Calculated properties

* Ag₃Pd₄Mg (I4/mmm, #139): DFT-r2SCAN bulk modulus B0 131 GPa
* brucite MgO₂H₂: HSEsol bulk modulus B0 57 GPa; vs lab value: bulk modulus 39.6 GPa (brucite (CdI2-type, trigonal), 300 K, synchrotron powder X-ray diffraction under pressure)
* LaAs5 (P21/m): DFT-r2SCAN bulk modulus B0 52 GPa
* CdSrCs₂I₆ (P2₁/c, #14): r2SCAN+rVV10 bulk modulus B0 18 GPa
* ZnLaB₅O₁₀ (P2₁/c, #14): DFT-r2SCAN bulk modulus B0 160 GPa
* PtPdNi₄ (C2/m, #12): DFT-r2SCAN bulk modulus B0 208 GPa
* Mg2Ta2Mo3N8 (Cmcm): DFT-r2SCAN bulk modulus B0 269 GPa
* Y4BiN3 (P63/mmc): DFT-r2SCAN bulk modulus B0 124 GPa
* Pt₃RhSc₂Si₄ (P4̄m2, #115): DFT-r2SCAN bulk modulus B0 180 GPa
* BaAg4Cd (Cmmm): DFT-PBEsol bulk modulus B0 66 GPa
* SrN₃Cl (P2₁/m, #11): SevenNet-0 (machine-learned potential) bulk modulus B0 33 GPa
* FeNi5 (Cmmm): MEAM (force field) bulk modulus B0 183 GPa